Calculated properties

* CuRhZr₄ (space group Cmmm, orthorhombic): HISS density of states within about 0.2 eV of the Fermi level 0.433 states/eV per atom
* B₂₄Be₂C (space group C222, orthorhombic): DFT (r2SCAN) electron density of states mass 0.99 m_e, effective density of conduction states at 300 K 2.5e+19 per cm³, distance to the next conduction band 0.04 eV, hole mass 0.99 m_e, hole density of states mass 2.9 m_e, effective density of valence states at 300 K 1.2e+20 per cm³
* MgMnTe2 (space group P-4m2): hybrid DFT (HSE06) theoretical band gap 3.26 eV
* Si(S₀.₁₁₁Se₀.₈₈₉)₂ (space group Ibam, orthorhombic), random-alloy phase: hybrid DFT (HSE06) theoretical band gap with spin-orbit coupling 2.73 eV, theoretical least direct gap 2.97 eV, theoretical gap bowing 0.43 eV
* Ga₅InZn₂ (space group Immm, orthorhombic): DFT (r2SCAN) field gradient Vzz (Zn) -2.80 ×10²¹ V/m², field gradient's asymmetry (Zn) 0.57, quadrupole coupling size (Zn) 8.27 MHz, highest NQR line (Zn) 2.35 MHz, field gradient Vzz (In) 4.83 ×10²¹ V/m², field gradient's asymmetry (In) 0.18
* GaInLa₆Mn₂S₁₄ (space group P3, trigonal), ISPIN = 1: HISS volume 22.7 Å³/atom
* Al₂Se₃ (space group Cc, monoclinic): r²SCAN+rVV10 with HSE06 band edges (remark: only lower bounds) p type limit above valence band 0.00 eV, n type limit below conduction band -0.03 eV
* beta-NOTa, at a temperature of 600 K: DFT (r2SCAN) cubic forces at classical thermal displacements percent of harmonic 15, four phonon percent of heat carrying phonons scattering 5, tunnelling percent of conductivity 5
* IrPd2Pt9 (space group P4/mmm): DFT (r2SCAN) volume 15.1 Å³/atom
* Pd(110)/SrCN₂(011̄2) interface: r²SCAN+rVV10 shortest distance across 2.15 Å, interface dipole 1.79 eV
* ZrTiTa4Mo6 (space group C2/m): EAM (force field) lowest optical phonon at the zone centre (negative if imaginary) 83.00 cm⁻¹
* O3-type CrNaS₂, at a temperature of 300 K: DFT (r2SCAN) frequency below which heat is carried (50%) 113 cm-1, frequency below which heat is carried (90%) 229 cm-1
* Nb2Ni3Si (space group P63/mmc): r²SCAN + SOC spin magnetisation 0.45 T
* B₂BaO₆Sn (space group R3̄, rhombohedral): DFT (r2SCAN) bulk modulus 108 GPa
* monoclinic CuF₂ (space group P2₁/c, monoclinic): DFT (r2SCAN) theoretical least direct gap 1.56 eV
* N₆RuTi₃Zr₂ (space group C2/m, monoclinic): PET-OMat-S (machine-learned potential) volume 10.6 Å³/atom
* CaO₅Te₂ (space group P2₁/c, monoclinic), Te-on-Ca antisite defect, under the most favorable growth conditions for the defect: r²SCAN with HSE06 band edges (remark: further charges may be stable) formation energy with Fermi level in mid gap 1.25 eV
* NaS₂Sb (space group R3̄m, rhombohedral): hybrid DFT (HSE06) theoretical band gap 1.54 eV [observed: NaS2Sb (monoclinic, C2/c): band gap 1.73 eV (powder, 300 K, UV-Vis diffuse reflectance)]
* AlCuS₄Sn (space group Imma, orthorhombic): r²SCAN+rVV10 volume 18.8 Å³/atom
* BaO₅SiZr (space group C2/c, monoclinic): DFT (r2SCAN) volume 14.4 Å³/atom
* Sr2LaF7 (space group P3m1): r²SCAN shifted to the HSE06 gap refractive index at long wavelengths 1.52, electronic permittivity 2.30, refractive index at 589 nm 1.52, birefringence at long wavelengths 0.006, birefringence at 589 nm 0.006, Abbe number 100
* BaTe₈Zr₄ (space group R3̄m, rhombohedral): r²SCAN+rVV10 colour CIELAB (L*) 54, colour CIELAB (a*) 13, colour CIELAB (b*) 0.00, colour CIELAB (C*) 13
* BaO₈V₂Zn₂ (space group R3̄, rhombohedral): DFT (r2SCAN) elastic constant (C15) 9.2 GPa
* orthorhombic BaGeO₃: DFT (r2SCAN) (remark: signs depend on the cell's orientation) electrons' part of the Pockels coefficient (r63) 0.15 pm/V, electrons' part of the Pockels coefficient (r52) 0.15 pm/V, electrons' part of the Pockels coefficient (r41) 0.15 pm/V
* Ca₃N₂ (space group Ia3̄, cubic), (211)-oriented surface, terminated by a half-occupied layer of Ca₂N₂, with CaN beneath, from the bulk band edges: hybrid DFT (HSE06) surface electron affinity 1.39 eV
* NbB₂/Si(110) Schottky contact: DFT (r2SCAN) interface energy 1.07 J/m²
* CaLaPd₅Sb₂ (space group P4/mmm, tetragonal), Mössbauer signal from 121Sb nuclei: DFT (r2SCAN) isomer shift against InSb (Sb) 1.94 mm/s, quadrupole coupling (Sb) -9.32 mm/s, field gradient Vzz (Sb) 21.3 ×10²¹ V/m², field gradient's asymmetry (Sb) 0.00
* Ca₂O₈Se₃ (space group P1̄, triclinic): r²SCAN shifted to the HSE06 gap refractive index at long wavelengths 1.83, electronic permittivity 3.34, refractive index at 589 nm 1.86, birefringence at long wavelengths 0.138, birefringence at 589 nm 0.154, Abbe number 35
* CuP₁₆Ti₂₇ (space group Cm, monoclinic): DFT (r2SCAN) states at the Fermi level 0.61 per eV per atom
* GeIrSe (space group P2₁, monoclinic), I substituting for Se, crystallographic site 2a located at 0.15, 0.75, 0.62: r²SCAN with HSE06 band edges (remark: further charges may be stable) transition level above valence band (+1/0) 1.24 eV, transition level below conduction band (+1/0) 0.11 eV
* Cl₆CuPbRb (space group C2, monoclinic): r²SCAN+rVV10 magnetic moment 0.00 μB/atom
* AgHf₅Sn₃ (space group P6₃/mcm, hexagonal): DFT (r2SCAN) unscreened plasma energy of free electrons 2.85 eV, least unscreened plasma energy over polarisations 1.75 eV, sunlight absorbed by an opaque piece 46 %, daylight through a 10 nm film 27 %, mean interband ε2 from 800 to 2500 nm 31